Computed values

- YZn2Al2 in I4/mmm: r2SCAN meta-GGA volume 18.1 Å³/atom
- CaPtRh₂O₆ in Cmmm: r2SCAN meta-GGA volume 11.6 Å³/atom
- LuIrO4 in Cmmm, no spin: r2SCAN meta-GGA volume 12.3 Å³/atom
- Ti₆NbSb in Amm2: r2SCAN meta-GGA volume 17.8 Å³/atom
- Lu₂NO in R-3m: r2SCAN meta-GGA volume 12.9 Å³/atom
- Ba6Sr2Ca in P21/m: r2SCAN meta-GGA volume 61.4 Å³/atom
- Ag2In8Sn in P-1: r2SCAN meta-GGA volume 25.1 Å³/atom
- CrFeGe in I4/mmm: r2SCAN meta-GGA volume 14.3 Å³/atom
- Ca₂Pt₃O₈ in C2/m: r2SCAN meta-GGA volume 13.1 Å³/atom; vs experiment: Ca2Pt3O8 (R-3m): volume = 13.13 Å³/atom (diffraction)
- MgZr8 in I4/mmm: r2SCAN meta-GGA volume 23.2 Å³/atom
- Y₃Cu₄Zn₂ in Amm2: r2SCAN meta-GGA volume 18.2 Å³/atom
- LiCu₃Al₄Te₈ in P-4: r2SCAN meta-GGA volume 27.9 Å³/atom
- ordered Ta₂.₅Nb₀.₅C₂ in P4/m, pressure: 3 GPa: DFT (PBEsol) volume 11.7 Å³/atom
- MnPd₅ in Amm2: r2SCAN meta-GGA volume 14.9 Å³/atom
- ordered W₀.₅Mo₀.₅O₂ in Cmmm: r2SCAN+U volume 11.8 Å³/atom
- Sn₂CrTe₂F₂ in P-4m2, +1.5% biaxial strain parallel to (001): PET-OMat-S (machine-learned potential) (remark: not the ground state) volume 23.3 Å³/atom
- HfTi2NiIr2Al3 in Amm2: r2SCAN meta-GGA volume 15.3 Å³/atom
- Sr₂Pd₂ZnGa in Ibam: r2SCAN meta-GGA volume 23.9 Å³/atom
- LaMnAuGe2 in I-4m2: r2SCAN meta-GGA volume 20.3 Å³/atom
- Bi₂₅MnO₄₀ in C2: r2SCAN+U volume 16.5 Å³/atom
- CaCu₁₂ in I4/mmm: r2SCAN meta-GGA volume 13.0 Å³/atom
- ordered Sn₀.₂₅Si₀.₇₅ in P-4m2, -3% [100] uniaxial strain: SCAN volume 22.8 Å³/atom
- CaTiIrAl in P-42m: DFT (PBEsol) volume 16.6 Å³/atom
- Ra₂AuInO₄ in P4/mmm: HSE06 hybrid DFT volume 19.0 Å³/atom
- MgAl in I4₁/a: r2SCAN meta-GGA volume 20.1 Å³/atom
- Zr₄Ta₂SiC₄ in C2/m, pressure: 4 GPa: DFT (PBEsol) volume 14.0 Å³/atom
- Rb₃Ag₄Br₉ in R-3m: r2SCAN+rVV10 volume 30.5 Å³/atom
- Tl₂U₃Se₆ in C2/m: r2SCAN+rVV10 volume 31.8 Å³/atom
- Ti₃W₁₃ in Amm2: r2SCAN meta-GGA volume 15.8 Å³/atom
- Al2VO5 in Cmcm: r2SCAN+U volume 10.0 Å³/atom
- (NH₄)₂Fe₃(P₂O₇)₂·2H₂O in P2₁/c: r2SCAN+U+rVV10 volume 9.4 Å³/atom; vs experiment: volume = 9.66 Å³/atom (173 K, diffraction)
- Hf₄GaGeC₂ in P-6m2: r2SCAN meta-GGA volume 16.0 Å³/atom